First-principles data

In4AlAs4Sb in R3m by PET-MAD-S 1.6+D3(BJ) (machine-learned potential) (remark: without LO-TO splitting) -> top optical phonon 360 cm-1
magnesium metaphosphate in C2/c, no. 15 by r2SCAN (remark: without LO-TO splitting) -> top optical phonon 1285 cm-1
AlAuTi in F$\bar{4}$3m, no. 216 by r2SCAN (remark: without LO-TO splitting) -> top optical phonon 277 cm-1
BiSnAu in F$\bar{4}$3m, no. 216 by MACE-MPA-0 (machine-learned potential) (remark: without LO-TO splitting) -> top optical phonon 86 cm-1
SnAl$_5$ in Cmmm, no. 65 by PET-MAD-S 1.6 (machine-learned potential) (remark: without LO-TO splitting) -> top optical phonon 291 cm-1
Zn$_4$CdSe$_2$Te$_3$ in R3m, no. 160 by PBEsol (remark: without LO-TO splitting) -> top optical phonon 223 cm-1
IrNd$_3$O$_7$ in Pm, no. 6 by r2SCAN (remark: has imaginary modes; without LO-TO splitting) -> top optical phonon 693 cm-1
L12 GaPt$_3$ in Pm$\bar{3}$m, no. 221 by HISS (remark: without LO-TO splitting) -> top optical phonon 208 cm-1
AuCuNa$_4$As$_2$ in C2/m, no. 12 by r2SCAN (remark: without LO-TO splitting) -> top optical phonon 274 cm-1
PbBiVO5 in P-1 by r2SCAN (remark: without LO-TO splitting) -> top optical phonon 862 cm-1
Ru$_2$SrS$_4$O$_2$ in C2, no. 5 by MACE-MPA-0 (machine-learned potential) (remark: doubtful: it relaxed to a cell whose proportions differ from the given one's by over 8%; without LO-TO splitting) -> top optical phonon 434 cm-1
Sn$_2$InCu$_6$Rh$_3$ in C2/m, no. 12, sheared by +3% between the [010] and [100] axes by PBEsol (remark: without LO-TO splitting) -> top optical phonon 239 cm-1
U$_2$CoS$_5$ in C2/c, no. 15 by r2SCAN (remark: without LO-TO splitting) -> top optical phonon 330 cm-1
Li2MgCdF6 in P4/mmm by PET-MAD-S 1.6+D3(BJ) (machine-learned potential) (remark: without LO-TO splitting) -> top optical phonon 646 cm-1
AlCoSb in F$\bar{4}$3m, no. 216 by r2SCAN (remark: without LO-TO splitting) -> top optical phonon 265 cm-1
AgYBaTe$_2$Se in Cmcm, no. 63 by r²SCAN+rVV10 (remark: without LO-TO splitting) -> top optical phonon 171 cm-1
InHgSc$_2$ in Fm$\bar{3}$m, no. 225 by r2SCAN (remark: without LO-TO splitting) -> top optical phonon 192 cm-1
AgVTi$_2$ in P4$_2$/mmc, no. 131 by r2SCAN (remark: without LO-TO splitting) -> top optical phonon 335 cm-1
hexagonal-diamond germanium in P6$_3$/mmc, no. 194, +2.4% biaxial (11$\bar{2}$0) strain at constant perpendicular cell length by Tersoff (force field) (remark: without LO-TO splitting) -> top optical phonon 317 cm-1; vs measured: unstrained Ge (4-layer polytype, P63/mmc): highest zone-centre phonon 299 cm⁻¹ (powder, Raman)
V$_2$Ba$_3$S$_7$ in P6$_3$, no. 173 by r²SCAN+rVV10 (remark: without LO-TO splitting) -> top optical phonon 500 cm-1
ZrCo2P2 in P-3m1, at 3 GPa by PBEsol (remark: without LO-TO splitting) -> top optical phonon 428 cm-1
SnCuHo$_3$S$_7$ in P6$_3$, no. 173 by r2SCAN (remark: without LO-TO splitting) -> top optical phonon 391 cm-1
Ra$_2$NaO$_6$Br in Fm$\bar{3}$m, no. 225, at the lattice parameters of NaRa$_2$O$_6$I by r²SCAN+D3(BJ) (remark: without LO-TO splitting) -> top optical phonon 610 cm-1
ZnPtSr$_2$ in R3m, no. 160 by PET-OMAD-S (machine-learned potential) (remark: without LO-TO splitting) -> top optical phonon 196 cm-1